- Na2CuTe2 in Cmce: r2SCAN+rVV10 formation energy from the elements -0.65 eV/atom
- HfSnS2Se2 in Pm, sheet, 2 layers: PET-OMat-S+D3(BJ) (machine-learned potential) cleavage energy E_cl 0.36 J m⁻²
- 3R-MoS2 in R3m, no. 160, 2D slab, 3-layer: LDA cleavage energy E_cl 0.21 J m⁻²
- NaCl-type CuCl: HSE calculated lowest direct bandgap 4.21 eV; vs experimental value: CuCl (F-43m): band gap = 3.4 eV
- AlInN2 in R-3m, no. 166: GGA-PBEsol (remark: without LO-TO splitting) highest phonon wavenumber at q = 0 (without LO–TO splitting) 674 cm⁻¹
- rocksalt SnTe in Fm-3m, no. 225: r2SCAN with spin-orbit coupling signed inversion gap at the r2SCAN level (positive if normal, negative if inverted) -0.09 eV
- Ga2SeS, 2D slab, bilayer, 0° twist, S at the hollow site: PBE+D3(BJ) unit-cell parameter a 3.693 Å, average nearest-neighbor distance 2.419 Å, vertical distance between the top and bottom atoms 12.59 Å, distance between the centres of the two layers 7.848 Å
- K2PtP2 in Cmcm, no. 63: r²SCAN density 4.21 g/cm3, cohesive energy of the solid 3.49 eV/atom
- PtSe2O5 in C2/c, no. 15: rVV10 (remark: doubtful) calculated VBM–CBM gap 0.79 eV
- KYSn in P4/nmm, no. 129: r²SCAN density 3.43 g/cm3, cohesive energy of the solid 3.26 eV/atom
- Be7SiN6 in Pmn2_1, no. 31: GGA-PBEsol density 2.88 g/cm3
- cubic ZnTe: optB86b-vdW energy relative to wurtzite -7.07 meV atom⁻¹
- fcc Cu, at a pressure of 4 GPa: GGA-PBE V/N 11.7 Å³/atom; vs experimental value: Cu (Fm-3m) at ambient pressure: volume = 11.81 Å³/atom (diffraction)
- K4H3(OH) in Cm, no. 8: rev-vdW-DF2 formation energy from the elements -0.65 eV/atom
- TlCu3S2 in C2/m: r²SCAN V/N 18.0 Å³/atom
- Al2SeS4 in I4/m, no. 87: r2SCAN+rVV10 (remark: without LO-TO splitting) highest phonon wavenumber at q = 0 (without LO–TO splitting) 512 cm⁻¹
- CsCl-type ZrRu: GGA-PBE K_0 183 GPa
- Ta2TiC3 in Immm, no. 71: PET-OMAD-S (machine-learned potential) (remark: without LO-TO splitting) highest phonon wavenumber at q = 0 (without LO–TO splitting) 682 cm⁻¹
- BaSrS4 in P4/nbm, no. 125: r²SCAN calculated lowest direct bandgap 1.84 eV
- NaZn2GaTe4 in I-42m, no. 121: r²SCAN high-frequency dielectric constant ε_∞ (r2SCAN) 7.18
- Mg2AuZn3 in P6_3/mmc, no. 194: r²SCAN spectral bandwidth of optical hyperbolicity 0.00 eV, CIELAB chroma 4, L* 89, colour coordinate a* 1, colour coordinate b* 4, lowest principal plasma energy 5.27 eV
- Ag4TiS4 in I-42m, no. 121: r2SCAN+rVV10 V/N 20.3 Å³/atom
- InOF in Pmn2_1, no. 31: r2SCAN+rVV10 with independent particles and HSE06's gap high-frequency dielectric constant ε_∞ in the independent-particle approximation 3.14, V_d 22.3, spread of the absorption onset energy E_onset between polarisations 0.75 eV, theoretical maximum solar cell efficiency for a film 500 nm thick 3.1 %, optical absorption coefficient α at 589 nm 0.00 per μm
- Na2LiSb in P6_3mc, no. 186: GGA-PBEsol (remark: doubtful) static ε_r 16.0